Calculations on Fe₄NiPd₁₅ in P4/mmm with r2SCAN yield a Ni local moment of 1.15 Bohr magnetons. Calculations on Tl₂MnAcCl₈ in P1̄ with HSE06 yield a calculated Eg (direct) of 1.81 eV and a calculated E_gap with SO coupling of 1.76 eV. Calculations on Sr₃SbBO₃ in P6₃/mmc with r2SCAN yield a mean force-constant self-term for Sr of 91 N/m, a mean force-constant self-term for Sb of 73 N/m, a mean force-constant self-term for B of 599 N/m and a mean force-constant self-term for O of 281 N/m. With r2SCAN+rVV10, we obtain for Cs6Po2O in P-3m1 an electric field gradient Vzz at Cs of -11.9 ×10²¹ V/m², a η of the EFG at Cs of 0.91, an absolute value of eQV_zz/h at the cesium nucleus of 0.984 MHz, a highest Cs NQR frequency of 0.192 MHz, an electric field gradient Vzz at Po of -2.06 ×10²¹ V/m² and a η of the EFG at Po of 0.00. Calculations on the point defect As_Se in GaSe in C2/m (4i, frac. coords. 0.34 0 0.32, growth conditions minimizing the defect's E_form) with r2SCAN+rVV10 with HSE06 band edges yield a midgap formation energy of 0.51 eV. With r2SCAN with HSE06 band edges, we obtain for the point defect Oᵢ in As₂O₅ in P2₁2₁2₁ (remark: further charges may be stable) a 0–0 transition energy for hole capture starting from charge state -1 of 3.00 eV and a dFC (hole capture, initial charge state -1) of 2.65 eV. With r2SCAN, we obtain for Ba2Zn3Ge in Fmmm a maximum ρλ over the transport axes of 54.6 ×10⁻¹⁶ Ω m². With r2SCAN, we obtain for Ba₄SrAl₆ in P6̄m2 a reflectivity (450 nm) of 46 %, a reflectivity (550 nm) of 49 %, a reflectivity (633 nm) of 51 % and a reflectivity (650 nm) of 51 %. With r2SCAN+U, we obtain for Na₂MnO₂ in C2/c an energy above the convex hull of 0.0 meV atom⁻¹ and a ρ of 3.32 g/cc. Calculations on CaZn₁₃ in Fm3̄c with r2SCAN yield a C11 of 181 GPa, a C12 of 40.1 GPa and a C44 of 43.9 GPa. Calculations on the point defect N_P in BaP₁₀ in Cmc2₁ (Wyckoff site 4a, (x, y, z) = (0, 0.19, 0.58), atomic chemical potentials minimizing the defect formation energy) with r2SCAN with HSE06 band edges yield a midgap formation energy of 1.25 eV. Calculations on the cubic K₃OI (100)/tetragonal Ca₄As₂O (001) interface with r2SCAN+rVV10 with HSE06 band edges yield an Ev(K₃OI) - Ev(Ca₄As₂O) of -1.72 eV and an Ec(K₃OI) - Ec(Ca₄As₂O) of -1.22 eV. Calculations on a-As₃₈S₆₂ with r2SCAN+rVV10 (remark: a learned potential made the glass; this method failed its lab check; its conductivities tend to be low) yield a thermal conductivity at 100 K from Allen-Feldman theory of 0.156 W m-1 K-1, a thermal conductivity at 150 K from Allen-Feldman theory of 0.174 W m-1 K-1, a thermal conductivity at 200 K from Allen-Feldman theory of 0.183 W m-1 K-1, a thermal conductivity at 250 K from Allen-Feldman theory of 0.189 W m-1 K-1, a thermal conductivity at 400 K from Allen-Feldman theory of 0.196 W m-1 K-1 and a thermal conductivity at 500 K from Allen-Feldman theory of 0.198 W m-1 K-1. With r2SCAN, we obtain for β-Zr₂N₂S an electron Fröhlich coupling constant of 0.683, a polaronic binding energy of a conduction electron of 47 meV, an e⁻ polaron eff. mass of 0.49 m_e, a hole Fröhlich parameter αh of 0.708, a binding energy of the hole polaron of 49 meV and a hole effective mass including the polaron correction of 0.56 m_e. With r2SCAN, we obtain for Nb₄GaC₃ in P6₃/mmc a formation enthalpy of -0.7 eV atom⁻¹. Calculations on Yb₂Pd₂Cd in P4/mbm with r2SCAN yield a CIELAB lightness of 84, a CIELAB red-green coordinate a* of -5, a CIELAB b* of 12 and a CIELAB chroma C* of 13. Calculations on Ti₂Nb₃Ru₅ in P4/mmm (under an applied pressure of 2.5 GPa) with SOGGA yield a mean atomic volume of 15 A^3/atom. With r2SCAN, we obtain for Be₂(BO₃)(OH) in Pbca a mean atomic volume of 8 A^3/atom. Experimentally, Be2(BO3)(OH) (Pbca) has a volume of 8.26 Å³/atom (diffraction). Calculations on WAu₄ in I4/m with PET-OMat-S (machine-learned potential) yield a wavenumber of the lowest-lying optical phonon at the Brillouin zone centre (negative if imaginary) of 62.54 1/cm. With r2SCAN+rVV10, we obtain for Cs₂PdH₄ in P4₂/mnm a vibrational Helmholtz free energy at 50 K of 110 meV atom⁻¹, a vibrational Helmholtz free energy at 100 K of 105 meV atom⁻¹, a vibrational Helmholtz free energy at 200 K of 86 meV atom⁻¹, a vibrational Helmholtz free energy at 298 K of 61 meV atom⁻¹, a vibrational Helmholtz free energy at 600 K of -44 meV atom⁻¹ and a vibrational Helmholtz free energy at 1000 K of -230 meV atom⁻¹. With r2SCAN+rVV10, we obtain for amorphous 63.2Ta₂O₅-19.8Bi₂O₃-5.7Al₂O₃-11.3WO₃ (mol%) (remark: a learned potential made the glass) a mass density of 7.61 g/cc. Calculations on K₃NaN₄Cl₂ in Cm with PBEsol yield a wavenumber of the lowest-lying optical phonon at the Brillouin zone centre (negative if imaginary) of 67.09 1/cm. With r2SCAN, we obtain for SrRu₂O₄ in Pnma a formation enthalpy of -1.6 eV atom⁻¹. Calculations on Ta₃Mo₈ in C2/m with r2SCAN yield a Ta 5d PDOS at EF (states/eV/Ta atom) of 0.36 and a Mo 4d PDOS at EF (states/eV/Mo atom) of 0.39. Calculations on Sc₅Sb₃ in P6₃/mcm with r2SCAN yield an average energy of a set of vacancies of 1.15 eV. With HSE06, we obtain for AgF in P6₃/mmc (remark: doubtful: it relaxed to a cell whose proportions differ from the given one's by over 8%) a calculated smallest direct gap of 1.999 eV. Experiment gives AgF (Fm-3m) a smallest direct gap of 4.63 eV (single crystal, direct transition at zone centre). With r2SCAN with spin–orbit coupling, we obtain for electrons in (NH4)2NaAlF6 in Fm-3m a S at carrier concentration 1e+18 cm⁻³ and T = 300 K of -413 μV K⁻¹, a S at carrier concentration 1e+19 cm⁻³ and T = 300 K of -221 μV K⁻¹ and a S at carrier concentration 1e+20 cm⁻³ and T = 300 K of -72 μV K⁻¹. With r2SCAN, we obtain for La₅Co₄ in C2/m a shear modulus μ of 16.5 GPa, an E-modulus of 41.9 GPa, a lateral contraction ratio ν of 0.27, a ρ of 6.73 g/cc, a bulk modulus under hydrostatic loading of 29.8 GPa and a universal anisotropy index A^U of 0.47. Calculations on p-type carriers in NaLiY₂F₈ in Cmcm with HSE06 with spin–orbit coupling yield a S at carrier concentration 1e+18 cm⁻³ and T = 900 K of 869 μV K⁻¹, a S at carrier concentration 1e+19 cm⁻³ and T = 900 K of 671 μV K⁻¹, a S at carrier concentration 1e+20 cm⁻³ and T = 900 K of 473 μV K⁻¹ and a S at carrier concentration 1e+21 cm⁻³ and T = 900 K of 278 μV K⁻¹. Calculations on Sr₃Cu₂TaO₉ in P3̄m1 with r2SCAN yield a Sr 4d PDOS at EF (states/eV/Sr atom) of 0.010, a Cu 3d PDOS at EF (states/eV/Cu atom) of 0.54, a Ta 5d PDOS at EF (states/eV/Ta atom) of 0.038 and an O 2p PDOS at EF (states/eV/O atom) of 0.46. With r2SCAN, we obtain for Ba₄PdTaO₈ in Cmmm an electron effective mass along the a axis of 0.54 m_e and a me* along c of 0.54 m_e. Calculations on Sc₃CuO in Cmcm with r2SCAN yield a Drude plasma frequency of 2.4 eV, a ⟨v_F²⟩^(1/2) of 0.19 ×10⁶ m/s, a D(EF) including both spins of 0.95 per eV per atom, an electron–phonon coupling constant λ of 0.51, an electron–phonon transport coupling constant λtr of 0.52 and a median phonon energy weighted by α_tr²F(ω)/ω of 22 meV.